[PBEsol+DMFT] orthorhombic CoIrAgCu in Pmm2, #25: γ = 55.52 mJ/(mol K²)
[PBEsol+DMFT] C15 YCo2: γ = 11.799 mJ/(mol K²) [measured: Sommerfeld coefficient = 36.3 mJ/(mol K²)]